Ca$_{2}$Pt$_{3}$Sn$_{5}$ (Cmc2$_{1}$, No. 36) by r2SCAN meta-GGA => mean atoms-in-molecules (AIM) basin volume for Ca 13.6 Å³, mean atoms-in-molecules (AIM) basin volume for Pt 26.6 Å³, mean atoms-in-molecules (AIM) basin volume for Sn 22.6 Å³
K$_{2}$AgAs (Cmcm, No. 63) by r2SCAN+rVV10 => hole mass parallel to the c-axis 2.4 m_e, m*$_{h}$,b 2.6 m_e, hole effective mass along the a axis 4.0 m_e
Ga$_{3}$AlO$_{6}$ (P$\bar{1}$, No. 2), interstitial Ga (Ga$_{\mathrm{i}}$) by r2SCAN with HSE06 band edges => (+/0) CTL above the VBM 4.59 eV, donor ionization energy (+/0) 0.04 eV
Zr$_{2}$V$_{4}$Sn$_{3}$C$_{3}$ (C2/c, No. 15) by r2SCAN meta-GGA => E$_{F}$-referenced center of mass of the occupied Sn 5p partial DOS -3.64 eV, occupation n_2p per C atom 3.3, E$_{F}$-referenced center of mass of the occupied C 2p partial DOS -4.01 eV
orthorhombic ZrSi$_{2}$(010)/cubic CaS(100) by r2SCAN+rVV10 (remark: this method failed a lab check: work of separation) => separation work 0.955 J/m2
Al$_{4}$BAs$_{5}$ (I$\bar{4}$m2, No. 119) by r2SCAN meta-GGA => average electron effective mass 0.25 m_e
ScAl$_{7}$ (Fm$\bar{3}$m, No. 225) by r2SCAN meta-GGA => ħω_p 7.40 eV, root mean square (RMS) electron velocity on the Fermi surface 8.86 ×10⁵ m/s, ρ·λ 8.51 ×10⁻¹⁶ Ω m²
D023 zirconium trialuminide (I4/mmm, No. 139) by r2SCAN meta-GGA => temperature coefficient of resistivity at 300 K 0.40 % per K, specific electrical resistance at 77 K 0.92 uOhm cm, lowest 8 nm nanowire resistivity among the three axes at 300 K 28 uOhm cm, electronic mean free path λ at T = 300 K weighted by contribution to the current 20 nm, Drude momentum relaxation time at 300 K 24 fs, Wiedemann–Franz estimate of κ$_{e}$ at T = 300 K 72 W/(m K)
Pb$_{3}$SnSe$_{4}$ (Pmn2$_{1}$, No. 31), Ge-for-Pb substitution (Ge$_{\mathrm{Pb}}$) (site 1 of 2), site fraction 1/12 by PET-OMat-S (machine-learned potential) => ΔE$_{sub}$ 0.8 eV
MgCuIn$_{2}$ (Cmcm, No. 63) by r2SCAN meta-GGA => electronic DOS at the Fermi energy 0.24 per eV per atom
LaCu$_{2}$GaAl (I$\bar{4}$m2, No. 119) by r2SCAN meta-GGA => L* value 79, a* value 0.00, CIELAB b* (+ yellow, − blue) 3, CIELAB chroma 3
Rb$_{3}$AgNi$_{2}$Cl$_{9}$ (P$\bar{3}$m1, No. 164) by r2SCAN+U => calculated band gap 0.0 eV
dwornikite (NiSO$_{4}$·H$_{2}$O) by r2SCAN+U => dω/dP of the highest-frequency phonon -9.3 cm-1/GPa, γ$_{i}$ of the highest-frequency mode -0.18, lowest mode Grüneisen constant from 50 cm-1 upwards -3.4, B$_{0}$ 63 GPa; vs experiment: bulk modulus = 63.4 GPa (single crystal, single-crystal XRD in a diamond-anvil cell to 2.3 GPa)
La2Sc3LuO9 (P3m1) by HSE06 hybrid DFT => calculated band gap 5.0 eV
disilver trioxide (Ag$_{2}$O$_{3}$) (Fdd2, No. 43), interstitial O (O$_{\mathrm{i}}$), chemical potentials set by the host's decomposition products by r2SCAN with HSE06 band edges (remark: further charges may be stable) => energy of formation for net charge 0 with the electron chemical potential at the VBM 1.18 eV
Zn$_{3}$In(110) surface (Cmcm, No. 63), d$_{slab}$ = 9.7 Å by HSE12 (remark: doubtful: it includes the strain energy of another functional's geometry) => surface energy 0.6 J/m2
elpasolite Cs$_{2}$KCeF$_{6}$ by r2SCAN+U => C11 68.4 GPa, C12 13.1 GPa, C44 9.2 GPa
tricalcium tungstate (Ca$_{3}$WO$_{6}$) (P2$_{1}$/c, No. 14) by a hybrid's calculation of manganese's light (HSE06 ΔSCF on r2SCAN+U's structure, scaled to measurement) => Mn²⁺ photoluminescence (PL) energy 1.79 eV
HfOsWSe$_{6}$ (P1, No. 1) by HSE06+D3 => calculated E$_{g}$^dir 1.01 eV, calculated energy gap including spin-orbit interaction 0.78 eV, mass per unit volume 9.53 g/cm^3, E$_{compound}$ − E$_{competing}$ phases 105 meV atom⁻¹
Zr$_{2}$RuPdSb$_{2}$ (I$\bar{4}$2d, No. 122) by r2SCAN meta-GGA => NLO coefficient d$_{powder}$ 31.9 pm/V, maximum SHG coefficient d for parallel pump and harmonic polarizations 43.6 pm/V, Miller coefficient 0.008 pm/V
ZrMoSi (Pnma) by r2SCAN meta-GGA => small-sphere absorption in water over the 400–700 nm range 11 μm²/μm³, small-sphere absorption in water over the 700–1350 nm range 4.7 μm²/μm³
Nb$_{2}$PtAl$_{3}$ (Cmmm, No. 65), +2% biaxial (001) strain at constant perpendicular cell length by r2SCAN meta-GGA (remark: without LO-TO splitting) => highest Γ-point phonon frequency 328 cm⁻¹
Fe$_{6}$C$_{3}$N$_{2}$ (R$\bar{3}$m, No. 166), external pressure of 6 GPa by HSE06 hybrid DFT => volume per atom 9 Å3/atom
GeSi7 (P-43m), interstitial Cu by a hydrogen-like model (on r2SCAN's band mass) (remark: a hydrogen-like estimate) => depth of the donor charge transition level from the CBM 0.03 eV, depth ΔE of the deepest defect level from the closer of E$_{c}$ and E$_{v}$ 0.03 eV